Lattice constant c, by material and method

In3Se4 (R-3m)
- calculated, rVV10: 38.16 Å
- calculated, r2SCAN+rVV10: 38.11 Å
- calculated, r2SCAN+D3(BJ): 38.28 Å
- measured: 39.59 Å (layered rhombohedral)

ThNiSi (I41md)
- calculated, r2SCAN meta-GGA: 13.95 Å
- measured: 14.09 Å (polycrystal)

ThGeS (I4/mmm)
- calculated, DFT (PBEsol): 16.91 Å
- measured: 17.14 Å (diffraction)

NaCuSe (P4/nmm)
- calculated, DFT (PBEsol): 6.81 Å
- calculated, DFT (PBE): 6.898 Å
- calculated, r2SCAN meta-GGA: 6.81 Å
- measured: 6.82 Å (diffraction)

Tl3PO4 (P63)
- calculated, r2SCAN meta-GGA: 5.088 Å
- calculated, HSE06 hybrid DFT: 5.132 Å
- measured: 5.112 Å (hexagonal)
- measured: 5.111 Å

BaZnSb2 (I4/mmm)
- calculated, r2SCAN meta-GGA: 24.35 Å
- measured: 23.05 Å (SrZnBi2 type, single crystal, X-ray diffraction)

KCdN3O6 (R3)
- calculated, DFT (PBEsol): 9.048 Å
- calculated, HSE06 hybrid DFT: 9.168 Å
- calculated, r2SCAN meta-GGA: 9.042 Å
- measured: 9.129 Å (295 K, X-ray powder diffraction)

ZrAu2 (I4/mmm)
- calculated, DFT (PBE): 8.849 Å
- calculated, HSE06 hybrid DFT: 8.8 Å
- calculated, r2SCAN meta-GGA: 8.795 Å
- calculated, PBE0: 8.789 Å
- calculated, BEEF-vdW: 8.948 Å
- calculated, DFT (PBEsol): 8.732 Å
- calculated, vdW-DF2: 9.109 Å
- calculated, DFT-LDA: 8.655 Å
- measured: 8.732 Å (MoSi2 type)

hcp Ca
- calculated, DFT (PBEsol): 6.367 Å
- calculated, r2SCAN meta-GGA: 6.487 Å
- measured: 6.52 Å (β, hcp)
- measured: 6.46 Å (β, hcp)
- measured: 6.5 Å (β, hcp (A3))
- measured: 6.533 Å (hcp)

Cu2As (P4/nmm)
- calculated, r2SCAN meta-GGA: 5.873 Å
- calculated, DFT (PBE): 5.935 Å
- calculated, DFT (PBEsol): 5.855 Å
- measured: 5.942 Å (Cu2Sb type)

NiAs-type TiTe (P63/mmc)
- calculated, DFT (PBEsol): 7.226 Å
- calculated, DFT (PBE): 7.275 Å
- calculated, r2SCAN meta-GGA: 7.177 Å
- measured: 6.325 Å (NiAs type)
- measured: 6.39 Å (NiAs type, 298 K)

NdRu2Ge2 (I4/mmm)
- calculated, r2SCAN meta-GGA: 10 Å
- measured: 9.979 Å (CeAl2Ga2 type)

RbLuSe2 (R-3m)
- calculated, DFT (PBE): 23.93 Å
- calculated, DFT (PBEsol): 23.56 Å
- measured: 23.614 Å (153 K, diffraction)

NaDySe2 (R-3m)
- calculated, DFT (PBEsol): 20.66 Å
- measured: 20.83 Å (α-NaFeO2 type, hexagonal axes)

PdTl2 (I4/mcm)
- calculated, r2SCAN meta-GGA: 5.849 Å
- measured: 5.748 Å (diffraction)

corundum-type V2O3
- calculated, DFT (PBEsol): 14.23 Å
- calculated, BLYP: 14.35 Å
- calculated, DFT (PBE): 14.29 Å
- calculated, HSE06 hybrid DFT: 13.86 Å
- calculated, revTPSS: 14.12 Å
- calculated, rev-vdW-DF2: 14.24 Å
- calculated, r2SCAN0: 13.76 Å
- calculated, LAK: 14.01 Å
- measured: 13.989 Å (295 K, powder XRD)
- measured: 14.005 Å (corundum, 298 K)
- measured: 14.002 Å (corundum, 298 K)
- measured: 13.99 Å (diffraction)